Computed values

orthorhombic Ta₂O₅ (tantalum pentoxide) (Cmmm, orthorhombic), strained +1.2% in shear between [100] and [010]
functional: DFT-LDA
calculated minimum direct band gap: 2.746 eV
expt.: unstrained Ta2O5 (Amm2): band gap 4.0 eV (powder, diffuse reflectance)